[r2SCAN+U] Sr3NiIr2O9 (No. 164): volume per atom = 12.3 Å^3/atom
[rVV10] C14H16Cu2N8S4 (P-1), at 1 GPa: volume per atom = 10.3 Å^3/atom [experiment: C14H16Cu2N8S4 (P-1) at ambient pressure: volume 11.05 Å³/atom (100 K, diffraction)]
[r2SCAN+U] SrCu2(BO3)2 (No. 121): volume per atom = 12.3 Å^3/atom [experiment: volume 12.21 Å³/atom (100 K, diffraction)]
[DFT (r2SCAN)] ordered Rb0.6Li0.4I (No. 62): volume per atom = 41.6 Å^3/atom
[r2SCAN+rVV10] CsBaAsSe4 (No. 62): volume per atom = 33.6 Å^3/atom
[SevenNet-l3i5 (machine-learned potential)] MnPt2 (No. 62): volume per atom = 15.1 Å^3/atom
[DFT-PBEsol] Pd5Sn2 (No. 123): volume per atom = 16.9 Å^3/atom
[DFT (r2SCAN)] Ba2NdRuO6 (No. 225) (remark: doubtful: the cell isn't fully relaxed): volume per atom = 15.2 Å^3/atom
[DFT (r2SCAN)] ordered Hf0.5Ti0.5SiAs (No. 99): volume per atom = 16.7 Å^3/atom
[HSE06+D3] C16H4Br4N4 (No. 2), +3.6% equibiaxial strain in (100): volume per atom = 14.8 Å^3/atom
[rev-vdW-DF2] As2SSe2 (No. 166), under 4 GPa pressure: volume per atom = 20.7 Å^3/atom
[MACE-MPA-0+D3(BJ) (machine-learned potential)] ordered InSe1.25S0.75 (No. 8), Cm site ordering, fraction of unlike pairs = 40%: volume per atom = 24.7 Å^3/atom
[DFT-PBEsol] ordered AlP0.2Sb0.8 (No. 160): volume per atom = 27.3 Å^3/atom
[DFT (r2SCAN)] Zr5Bi2 (No. 15): volume per atom = 23.5 Å^3/atom
[DFT (r2SCAN)] Y6GaSe5 (No. 12): volume per atom = 24.4 Å^3/atom
[DFT-PBEsol] AgCu (P4/mmm), -1.5% uniaxial strain along [110]: volume per atom = 14.0 Å^3/atom
[r2SCAN+rVV10] C14H21NO3Si (No. 2): volume per atom = 9.2 Å^3/atom
[DFT (r2SCAN)] Cs2CaMgAs2 (P-4m2): volume per atom = 34.0 Å^3/atom
[DFT (r2SCAN)] K2SnSi3O9·H2O (P21/c): volume per atom = 13.1 Å^3/atom
[revPBE] cubic Sc2O3: volume per atom = 12.3 Å^3/atom [experiment: volume 11.96 Å³/atom (diffraction)]
[DFT (r2SCAN)] Hf2RhCu (No. 123): volume per atom = 17.0 Å^3/atom
[r2SCAN+U] Ba3Fe2ZrO9 (No. 164): volume per atom = 13.2 Å^3/atom
[SevenNet-0 (machine-learned potential)] Ta10FeCo (No. 139): volume per atom = 17.1 Å^3/atom
[AM05] SnSiSe3 (No. 148): volume per atom = 24.7 Å^3/atom
[DFT-PBEsol] In5N4Sb (No. 160): volume per atom = 18.3 Å^3/atom
[hybrid DFT (HSE06)] ZnWN2 (No. 156): volume per atom = 10.5 Å^3/atom
[DFT (r2SCAN)] ordered Ta1.5Nb0.5WZn (No. 107): volume per atom = 16.4 Å^3/atom
[DFT (r2SCAN)] Sc2Pt2Ge3 (No. 63): volume per atom = 17.6 Å^3/atom
[hybrid DFT (HSE06)] Pb2CdSnTe4 (R3m), -1% uniaxial strain along [0001]: volume per atom = 32.1 Å^3/atom
[r2SCAN+rVV10] Er6NiI10 (No. 2): volume per atom = 35.1 Å^3/atom
[DFT (r2SCAN)] pyrochlore Y2Pt2O7: volume per atom = 12.0 Å^3/atom
[DFT (r2SCAN)] Cd3Cu3S2Se4 (No. 164): volume per atom = 18.9 Å^3/atom